Reported measurements

composition	unit cell volume (measured) [Å³]
YMnGe (Pnma, 12 atoms per cell, diffraction)	236.3
Na4HgP2 (R-3m, hexagonal axes, Z = 3, diffraction)	552.7
CdNi3N (Pm-3m, 5 atoms per cell, diffraction)	56.99
SrSe (cF8, Fm-3m, 8 atoms per cell)	241.8
Mn2PH2CO7 (P21/c, 52 atoms per cell, 296 K, diffraction)	601.7
NbRh (P4/mmm, 2 atoms per cell, diffraction)	30.77
PuSi2 (α, ThSi2 type, I41/amd, 12 atoms per cell)	213.6
BiC3ON9H6 (P21/c, 80 atoms per cell, 173 K, diffraction)	936.6